Calculated properties

When epsilon-dititanium nitride (space group #136) (+2.4% strain applied along the [110] axis) is calculated with DFT (PBEsol), the average lateral strain is -0.440 %. When MgB2 (P6/mmm) is measured, the plasma energy is 6.3 eV (roughly, along c, from the spectral weight below 1.7 eV, at room temperature, by ellipsometry and reflectivity, on a single crystal). When MgB2 (P6/mmm) at ambient pressure is measured, the plasma energy is 6.3 eV (in the basal plane, 295 K, ellipsometry and reflectivity). When AlB2-type magnesium diboride (space group #191) (at p = 10 GPa) is calculated with DFT (PBEsol), the N(E) within ~0.2 eV of E<sub>F</sub> is 0.225 states/eV per atom, the average Fermi velocity is 8.614 10⁵ m/s, the isotropically averaged Drude plasma energy is 7.377 eV, the in-plane Drude plasma frequency is 7.463 eV, the c-axis Drude plasma frequency is 7.202 eV and the mean ρ<sub>0</sub> × λ over crystal directions is 8.515 10⁻¹⁶ Ω m².